compound & symmetry & case & method & paramagnet's gap by DMFT [eV] & mass enhancement by DMFT & observed \\
\hline
Ti3SiC2 & P63/mmc & double counting: fixed, bands: r2scan, kelvin: 600 & r2SCAN+DMFT at 600 K with a fixed double counting, paramagnetic & 0.0 & 1.10 & Ti3SiC2 (P63/mmc): band gap = 0 eV (a metal, no gap) \\